- CaCdCu4O6 (space group Pmm2), (100) biaxial strain, ε = -1.5%: PBEsol+D3(BJ) density of states within about 0.4 eV of the Fermi level 0.292 states/eV per atom
- CaAuBi (space group P63mc), (0001) biaxial strain, ε = +3%: HSE06 hybrid DFT calculated band gap 0.00 eV
- cubic CaF2(110)/tetragonal BaTiO3(100) interface, fit 2: r²SCAN+rVV10 work of separation 1.43 J/m², shortest distance across 2.04 Å, interface dipole -1.26 eV
- Sr8CoBi3N3 (space group P4/mmm): r²SCAN+rVV10 (remark: the magnetic order is undecided) largest atomic moment 2.13 μB, magnetisation 0.09 T, size of the spin polarisation at Fermi level 100 %, lead of parallel spins over the best other order 0.0 meV per magnetic atom
- K4CdV5O15Cl (space group P4): r2SCAN meta-GGA calculated least direct gap slope with log volume 1.24 eV, hydrostatic bulk modulus 32.7 GPa
- GaAlS3 (space group Cc): r2SCAN meta-GGA energy above hull 10 meV/atom, cohesive energy 4.08 eV/atom, density 2.92 g/cm³
- Cs2MgI4 (space group I4/mmm): BLYP lowest optical phonon at the zone centre (negative if imaginary) -25.14 cm⁻¹, mean electronic relative permittivity 3.127, long-wavelength refractive index (mean over directions) 1.768, birefringence (extraordinary less ordinary index) -0.041
- CsNa2P (space group Pmmn): r²SCAN+rVV10 hole mass (along a) 0.58 m_e, hole mass (along b) 2.8 m_e, hole mass (along c) 7.8 m_e
- cubic TbHg(100)/tetragonal Nb5Si3(100) interface: r²SCAN+rVV10 work of separation 3.07 J/m², shortest distance across 2.73 Å, contact potential -0.97 eV
- C14H12CdO8S (space group P2/c): r²SCAN+rVV10 shear modulus 6.3 GPa, Young's modulus 16.9 GPa, Poisson ratio 0.35, density 2.08 g/cm³, hydrostatic bulk modulus 17.7 GPa, universal anisotropy index 2.2
- Ti5Si4 (space group Pnma): r2SCAN meta-GGA highest phonon frequency 497 cm-1, mean phonon frequency 280 cm-1, Debye temperature of the mean phonon frequency 537 K, widest phonon gap 35 cm-1, zero point energy 52.1 meV/atom, isochoric specific heat at 298 K 0.543 J/(g K)
- La3Pd2Zn2Si4 (space group Immm): r2SCAN meta-GGA (remark: metallic, and in good metals electrons carry most of the heat) bulk over shear modulus 2.11, longitudinal sound speed 4.94 km/s, transverse sound speed 2.66 km/s, mean sound speed 2.97 km/s, Debye temperature 322 K, minimum lattice thermal conductivity 0.76 W/(m K)
- double perovskite Sr2ZnMoO6 (space group I4/m): DD-r²SCANH with spin-orbit coupling calculated band gap 4.25 eV; vs experimental value: band gap 2.7 eV (powder, diffuse reflectance)
- cristobalite-type PNO (space group I212121), (010) biaxial strain, ε = +2%: PET-MAD-S 1.6 (machine-learned potential) (remark: without LO-TO splitting) top optical phonon 1262 cm-1
- LaZrPd2 (space group P4/mmm): r2SCAN meta-GGA field gradient Vzz (La) -21.3 ×10²¹ V/m², field gradient's asymmetry (La) 0.00, quadrupole coupling size (La) 106 MHz, highest NQR line (La) 22.7 MHz, field gradient Vzz (Zr) 5.82 ×10²¹ V/m², field gradient's asymmetry (Zr) 0.00
- Sn2H2Cl4 (space group P21/c): r²SCAN+D3(BJ) volume 25.2 Å³/atom